Calculated properties

Ni5GaSe2 (#139), two-dimensional crystal, 1L / rVV10 / energy of cleavage 0.5 J m-2
(10-10)-oriented YAgAl4Ge2 surface (#166), 3.6-Å-thick slab / HSE / D(E) averaged from about 0.2 eV below to about 0.2 eV above E_F 0.421 states/eV per atom
SrScAsH2 (#63) / r²SCAN / per-atom electron population of the occupied Sc(3d) states 1.7 / occupied Sc 3d band center relative to the Fermi level -2.69 eV / per-atom electron population of the occupied As(4s) states 1.6 / occupied As 4s band center relative to the Fermi level -10.57 eV / per-atom electron population of the occupied As(4p) states 4.3 / occupied As 4p band center relative to the Fermi level -2.37 eV
BaMn2V2O8 (#148) / r²SCAN+U / V/N 13 Å3/atom; vs measured: BaMn2V2O8 (I41/acd): volume = 13.03 Å³/atom (diffraction)
Ca3SiO (#74), La incorporated on the Ca sublattice (La_Ca), 4e Wyckoff site, (x, y, z) = (0, 0.25, 0.04) / HSE / (0/+) level relative to the valence band maximum 0.59 eV / (0/+) level's depth below the conduction band minimum 0.00 eV
TaIrGe (#111) / GGA-PBEsol / V/N 18 Å3/atom
ZrCuSiAs (#129), electrons in the conduction band / r²SCAN+SOC (remark: The undoped crystal's own electrons and holes change the coefficient by 10 μV/K or more up to 10²¹ per cm³ at 300 K, up to 10²¹ at 600 K and up to 10²¹ at 900 K, and the second set's often at heavier doping and lower temperature too. Those values hang on the overlap, and on giving electrons and holes the same relaxation time. r2SCAN can close a real gap. HSE06 gives these bands no gap) / thermopower S with 1e+18 carriers/cm³ at 600 K -14 μV K⁻¹ / thermopower S with 1e+19 carriers/cm³ at 600 K -14 μV K⁻¹ / thermopower S with 1e+20 carriers/cm³ at 600 K -14 μV K⁻¹ / thermopower S with 1e+21 carriers/cm³ at 600 K -8 μV K⁻¹
In(SeO3)F (#2) / r²SCAN / electron effective mass at 33° from the normal to the bc plane 0.70 m_e / electron effective mass along an axis tilted 21 degrees from [1−1−1] 0.75 m_e / electron effective mass along an axis tilted 5 degrees from [110] 1.3 m_e
Ba3RhIn (#12) / r²SCAN / imaginary part of the interband dielectric function at 3 eV 9.8 / imaginary part of the interband dielectric function at 5 eV 3.3
CaAg2In (#194) / r²SCAN / principal EFG component V_zz at the Ca site -0.53 ×10²¹ V/m² / Ca quadrupolar asymmetry parameter η_Q 0.00 / size of the Ca NMR quadrupolar coupling C_Q 0.526 MHz / position of the highest-frequency peak in the calcium NQR spectrum 0.113 MHz / principal EFG component V_zz at the Ag site 2.54 ×10²¹ V/m² / Ag quadrupolar asymmetry parameter η_Q 0.00
HgBeS2 (#122), at 600 kelvin / r²SCAN / lattice thermal conductivity (k_L) 1.0 W/mK / lattice thermal conductivity without isotope scattering 1.0 W/mK / κ_ph with boundary scattering for 100 nm grains 0.89 W/mK / thermal diffusivity due to phonons 0.51 mm²/s / C_V/V 2.06 MJ/(m³ K) / anharmonic linewidth/frequency (heat-capacity-weighted, %) 7.0
Bi(0001)/ZrSiO4(101) / r²SCAN+rVV10 (remark: this method failed a lab check: a work of adhesion's change between two substrates) / interface separation energy 0.460 J m-2 / W_ad (capped at 2γ_metal) 0.459 J m-2 / equilibrium contact angle 61.7 deg
BaBePuN3 (P21/m) / r²SCAN / size of the Be NMR quadrupolar coupling C_Q 0.714 MHz / position of the highest-frequency peak in the beryllium NQR spectrum 0.357 MHz
Sc6CoRu (#139) / r²SCAN / avg. Bader vol. (Sc) 18.2 Å³ / avg. Bader vol. (Co) 25.3 Å³ / avg. Bader vol. (Ru) 31.6 Å³
SrTiO3 (#194) / r²SCAN / pressure derivative of the band gap 4.1 meV/GPa / computed volumetric deformation potential of the energy gap -0.67 eV / computed hydrostatic deformation potential of the lowest direct gap (dE/d ln V) -0.67 eV / bulk modulus B 162 GPa; vs measured: SrTiO3 (cubic perovskite, Pm-3m): bulk modulus = 173.3 GPa
NbOF3 (P212121) / r²SCAN+D4 / computed band gap 4.3 eV
ZrIr (#63), 193Ir nuclear gamma resonance (NGR) spectrum / r²SCAN / Ir Mössbauer isomer shift with respect to iridium metal 1.65 mm/s
C12H8N2O4Zn (#43) / r²SCAN+rVV10 / hole effective mass along the a axis 9.4 m_e / effective hole mass along the crystallographic c axis 14 m_e / hole effective mass along the b axis 19 m_e
ErRhGe (#62) / r²SCAN / reflectance trough wavelength 630 nm / reflectance at the dip minimum 42 %
TlOsO4 (#88) / HSE / computed direct band gap 1.11 eV
cubic CdTe, complex of Cl incorporated on the Te sublattice and a Te-site vacancy (Cl_Te–V_Te) / HSE (remark: the host may rearrange around Cl_Te–v_Te(-1)) / pair binding energy (Fermi level at the conduction band minimum, energy cost of separating the pair) 0.50 eV
V4TiC5 (#166), +1% isotropic strain within the (0001) plane / HSE / V/N 9 Å3/atom
Hg2IrF8 (#12) / r²SCAN / average spin moment per Ir atom including induced moments 1 μB
MgRh4Al3 (#65) / GGA-PBEsol / D(E) averaged from about 0.2 eV below to about 0.2 eV above E_F 0.178 states/eV per atom
Mg2V2IBr7 (#8) / r²SCAN+D3(BJ) (remark: not the ground state) / V/N 27 Å3/atom
Ca3La2 (R-3m) / r²SCAN / bulk modulus K 20 GPa
TlO(OH) (#14), (100) slab / r²SCAN+rVV10 / specific surface energy 0.7 J m-2
LiCuCO3 (P21/c), interstitial O / r²SCAN with HSE06 band edges (remark: further charges may be stable) / number of unpaired electrons in the -1 charge state 1 / number of unpaired electrons in the -2 charge state 0.00
Zr6ZnO (#2) / r²SCAN / principal EFG component V_zz at the Zn site 1.21 ×10²¹ V/m² / Zn quadrupolar asymmetry parameter η_Q 0.50 / size of the Zn NMR quadrupolar coupling C_Q 3.56 MHz / position of the highest-frequency peak in the zinc NQR spectrum 1.02 MHz / principal EFG component V_zz at the O site 1.57 ×10²¹ V/m² / O quadrupolar asymmetry parameter η_Q 0.87
C6H13O3PSe (#9) / r²SCAN+rVV10 shifted to the HSE06 gap / n (E ∥ b, λ = 589 nm) 1.63 / refractive index at 589 nm at 27° to the c axis 1.65 / principal refractive index at 589 nm (38° from a) 1.66
Sc2NiAl8 (#123), neutral antisite Ni on the Sc sublattice (Ni_Sc), 44 atoms/cell / LDA / D(E) averaged from about 0.4 eV below to about 0.4 eV above E_F 0.344 states/eV per atom
Pb4S3 (#166) / PET-OMat-S (machine-learned potential) / elastic stiffness coefficient c44 18.29 GPa / polycrystalline Poisson's ratio ν (Hill average) 0.369 / speed of sound (longitudinal, polycrystalline) 2.576 km/s / v_t (polycrystal) 1.173 km/s / Debye temperature from elastic wave velocities 129.3 K